Calculated properties

Mg2CdHg4S7 (R3m); optB88-vdW; calculated direct gap Eg,dir 0.151 eV
TaPd5Au2 (I4/mmm); r2SCAN; occupation n_5d per Ta atom 3.6; band center ε_5d − EF of occupied Ta states -3.56 eV; occupation n_4d per Pd atom 9.3; band center ε_4d − EF of occupied Pd states -3.22 eV; occupation n_5d per Au atom 9.7; band center ε_5d − EF of occupied Au states -4.21 eV
RhPt3B (Immm); r2SCAN; Rh 4d contribution to N(EF) in states per eV per Rh atom 1.42; Pt 5d contribution to N(EF) in states per eV per Pt atom 0.89; B 2p contribution to N(EF) in states per eV per B atom 0.11
Rb3MnH6 (Fm-3m); r2SCAN; cohesion energy 2.14 eV atom⁻¹; mass density 3.21 g/cm³
Y2Ge3 (P4/mbm); r2SCAN; principal EFG component Vzz at the Y site 6.58 ×10²¹ V/m²; ηQ(Y) 0.50
CoBi3 (P-3); r2SCAN+rVV10; formation enthalpy 0.13 eV atom⁻¹
Ta3Ga (I-4); r2SCAN; mean imaginary dielectric constant ε₂ due to interband transitions at wavelengths of 800 to 2500 nm 44
Ni2CuIn (P4/mmm), on the lattice of Pd2CuIn; OFR2; total magnetic moment per atom 0.00 μB per atom
Sc4AlN5 (I4/m); HSE06; calculated direct gap Eg,dir 2.265 eV
La2Rh3IrGe4 (P-4m2); r2SCAN; La 5d contribution to N(EF) in states per eV per La atom 0.77; La 4f contribution to N(EF) in states per eV per La atom 0.091; Rh 4d contribution to N(EF) in states per eV per Rh atom 0.49; Ir 5d contribution to N(EF) in states per eV per Ir atom 0.37; Ge 4s contribution to N(EF) in states per eV per Ge atom 0.048; Ge 4p contribution to N(EF) in states per eV per Ge atom 0.42
Cr2S2IBr (Pmm2), temp. 300 K; r2SCAN+rVV10; ω at 50% κph accumulation (100 nm grains) 95 1/cm; ω at 90% κph accumulation (100 nm grains) 230 1/cm
YRu3B2 (P6/mmm); r2SCAN+rVV10; mean atomic volume 13.0 Å³ per atom; vs experimental value: volume = 13.13 Å³/atom (diffraction)
ScNb6Sn5 (R-3m); r2SCAN; Sc 3d contribution to N(EF) in states per eV per Sc atom 0.25; Nb 4d contribution to N(EF) in states per eV per Nb atom 0.54; Sn 5s contribution to N(EF) in states per eV per Sn atom 0.013; Sn 5p contribution to N(EF) in states per eV per Sn atom 0.13
Sr3Ag2 (R-3), (01-12) surface, ending in Ag over Sr; r2SCAN; workfunction 2.95 eV
Cd2TeSe (P3m1); r2SCAN+rVV10; mean atomic volume 31.4 Å³ per atom
C6H3FeN2O5 (C2/c); r2SCAN+rVV10; average Bader charge of Fe 1.93 e; average Bader charge of C 1.03 e; average Bader charge of O -1.22 e; average Bader charge of N -1.31 e; average Bader charge of H 0.20 e